Calculated properties

* double perovskite La2MgHfO6, positive charge carriers (holes): r²SCAN + spin-orbit coupling Seebeck coefficient α for a doping density of 1e+18/cm³ at 900 K 852 μV/K, Seebeck coefficient α for a doping density of 1e+19/cm³ at 900 K 654 μV/K, Seebeck coefficient α for a doping density of 1e+20/cm³ at 900 K 456 μV/K, Seebeck coefficient α for a doping density of 1e+21/cm³ at 900 K 260 μV/K
* CoZn4 (space group No. 139): r2SCAN PDOS(EF) of cobalt 3d orbitals per eV per atom of Co 0.39, PDOS(EF) of zinc 3d orbitals per eV per atom of Zn 0.007
* CuMn2S4 (space group No. 227): r²SCAN + spin-orbit coupling Cu orbital magnetic moment (spin quantization axis along a) 0.015 μB
* Sc2Zn2AsSbO2 (space group No. 99): LDA average DOS within approximately ±0.2 eV of the Fermi level 0.267 states/eV per atom
* Tm2O2S (space group No. 164), conduction-band electrons: HSE06 maximum S²σ/τ at room temperature 9.4 ×10¹⁰ W/(m K² s), maximum S²σ/τ at 600 K 26 ×10¹⁰ W/(m K² s), maximum S²σ/τ at 900 K 47 ×10¹⁰ W/(m K² s)
* Ag2(O2)F3 (space group No. 2): r2SCAN PDOS(EF) of silver 4d orbitals per eV per atom of Ag 0.14, PDOS(EF) of oxygen 2p orbitals per eV per atom of O 0.036, PDOS(EF) of fluorine 2p orbitals per eV per atom of F 0.045
* Nb3Ni5Sb5 (space group No. 5): r²SCAN shifted to the HSE06 gap refractive index at 589 nm at 11° to the c axis 4.50, RI at 589 nm (along b) 4.74, refractive index at 589 nm in a direction 34° from the a axis 4.77
* BeSnN2 (space group No. 33), 600 K: r2SCAN 50% thermal conductivity accumulation frequency 76 cm-1, 90% thermal conductivity accumulation frequency 190 cm-1
* Fe14CoSi (space group No. 65): vdW-DF2 average DOS within approximately ±0.4 eV of the Fermi level 1.008 states/eV per atom, spin polarization P close to the Fermi level 5.60 %, largest atomic spin magnetic moment 2.275 μB
* LuIn2Te2S2 (space group No. 8): r2SCAN lowest zone-centre optic mode frequency (negative when imaginary) 15.05 cm-1
* Mg2SnGeN4 (space group Pc), (100) surface: r2SCAN surface energy 1.80 J m-2
* mullite-type BiMn2O5: rVV10 cell parameter a 7.567 angstrom, b lattice parameter 8.668 angstrom, unit-cell edge length c 5.795 angstrom [measured: a = 7.53, b = 8.528, c = 5.754 Å (orthorhombic Pbam, phase P1 (magnetic ground state), 10 K, synchrotron powder XRD, on the paper's own axes)]
* NaMnAm3Ti3O12 (space group No. 1): r²SCAN+U absolute value of the nuclear quadrupole coupling constant of manganese 7.50 MHz, highest-frequency Mn NQR line 2.14 MHz
* La2Pt9Al16 (space group No. 71): r2SCAN density of states at the Fermi level with spin-orbit coupling 0.25 per eV per atom, atomization energy per atom with SOC 5.20 eV atom⁻¹
* GeSi7 (space group No. 215), (1 1 0)-oriented surface, terminated by GeSi3 over 4 Si, from the bulk band edges: HSE06 valence band maximum below the vacuum level 5.39 eV
* Na3MgHP2O8 (space group No. 2): r2SCAN absolute value of the nuclear quadrupole coupling constant of hydrogen 0.024 MHz, highest-frequency H NQR line 0.023 MHz, electric field gradient Vzz at P 1.98 ×10²¹ V/m², (Vxx − Vyy)/Vzz at the P site 0.23
* SrCu2O2 (space group No. 141): SCAN calculated lowest direct bandgap 2.08 eV [measured: band gap 3.3 eV]
* La2GaGe2 (space group C2/m): r2SCAN real part of the dielectric function at 633 nm 8.4, absorptive part ε2 of the complex permittivity for 633 nm light 19
* KNa2LaBr6 (space group No. 146): r²SCAN+rVV10 hull distance 58 meV/atom, atomization energy per atom 3.62 eV atom⁻¹, theoretical density 3.49 g/cm^3
* Ti2Mn4Al3C3 (space group C2/c): r2SCAN bulk modulus 126 GPa
* Hf2TiAl3 (space group P63/mmc): r2SCAN number of electrons in occupied 5d states per Hf atom 3.0, occupied Hf 5d band center relative to the Fermi level -1.68 eV, number of electrons in occupied 3d states per Ti atom 2.9, occupied Ti 3d band center relative to the Fermi level -1.42 eV, number of electrons in occupied 3p states per Al atom 2.4, occupied Al 3p band center relative to the Fermi level -3.20 eV
* CuAu(101) on B-terminated aluminium diboride-type HfB2(0001): r²SCAN+rVV10 work of separation W_sep 3.22 J m-2, W_adh (upper limit 2 × metal surface energy) 2.81 J m-2, contact angle 0 °, metal–substrate distance 1.98 angstrom
* Cu2BeSnSe4 (space group No. 82), cobalt interstitial (Co_i): r²SCAN, against HSE06's band edges donor energy level below the bottom of the conduction band 0.33 eV, deepest defect level measured from the nearest band edge 0.33 eV
* W2Mn2Fe2GaAl (space group No. 115): r2SCAN mean atoms-in-molecules (AIM) basin volume for W 17.3 Å^3, mean atoms-in-molecules (AIM) basin volume for Mn 12.4 Å^3, mean atoms-in-molecules (AIM) basin volume for Fe 12.8 Å^3, mean atoms-in-molecules (AIM) basin volume for Ga 13.1 Å^3, mean atoms-in-molecules (AIM) basin volume for Al 7.7 Å^3